Computed values

| crystal | functional | vibrationally corrected r²SCAN volume at 300 K [Å³ per atom] | observed |
|---|---|---|---|
| MAB phase manganese aluminum boride | r²SCAN, at 300 K with vibrations | 9.76 | volume = 9.35 Å³/atom (diffraction) |